Computed values

RaPdF<sub>4</sub> (Cmc2<sub>1</sub>) by r²SCAN -> volume 16.9 Å³ per atom
CaPr<sub>2</sub>Pd<sub>2</sub> (C2/m) by r²SCAN (remark: 4f moments left out) -> largest atomic moment 0.10 μB, magnetisation 0.05 T, size of the spin polarisation at Fermi level 3 %, lead of parallel spins over the best other order 20 meV per magnetic atom
AgAuS (Cmcm) by LDA -> calculated band gap 0.24 eV
as-grown Si:Ga (Ga concentration 10^19.35 cm⁻³, growth at 1200 °C) by VASP (PBEsol with hybrid band edges) -> log10 of the holes per cm³ 19.35, log10 of the solubility per cm³ 20.04, supersaturation -0.352 eV
Fe2VSi (Fm-3m), transition: Néel by PBE linear response -> Curie-Weiss temperature by linear response 18 K, magnon bandwidth by linear response 563 meV, magnon speed by linear response 80.7 km/s
MnGe2F6 (P42/m) by r²SCAN+U -> volume 21.4 Å³ per atom
KLi<sub>2</sub>Bi (Fm-3m) by r²SCAN with spin-orbit coupling -> split-off energy of the valence edge in r2SCAN 1.91 eV, spin splitting at the valence edge in r2SCAN 0.000 meV, Rashba coefficient of the valence edge in r2SCAN 0.00 eV Å, spin splitting at the conduction edge in r2SCAN 0.000 meV, Rashba coefficient of the conduction edge in r2SCAN 0.00 eV Å
LiTi2Os3Si3 (Amm2) by PBEsol -> energy of formation -0.64 eV per atom
WAs2 (C2/m), (10-1) surface by r²SCAN -> surface energy 0.88 J/m²
Ag<sub>2</sub>RuO<sub>2</sub>(AsO<sub>4</sub>) (P-1) by r²SCAN -> largest atomic moment 1.15 μB, magnetisation 0.00 T, lead of parallel spins over the best other order -77 meV per magnetic atom
YAsS (P4/nmm) by r²SCAN -> volume 20.7 Å³ per atom
Li2B2O3F2 (I-4) by r²SCAN -> density 2.75 g/cm³, cohesive energy 5.63 eV/atom
NaCrSe<sub>2</sub> (R-3m) by r²SCAN (remark: the magnetic order is undecided) -> net moment 0.75 μB per atom [experiment: saturation moment per atom = 0.75 μB (single crystal, in a saturating field, 2 K, SQUID magnetometry)]
Ni2ZnGe (Fm-3m) by r²SCAN -> redness a* less yellowness b* 0.00
BaCd2P2 (P-3m1) by r²SCAN -> density 5.47 g/cm³, energy above competing phases -85 meV/atom, cohesive energy 2.95 eV/atom
tantalum dioxyfluoride (Pmma) by r²SCAN+rVV10 -> net moment 0.00 μB per atom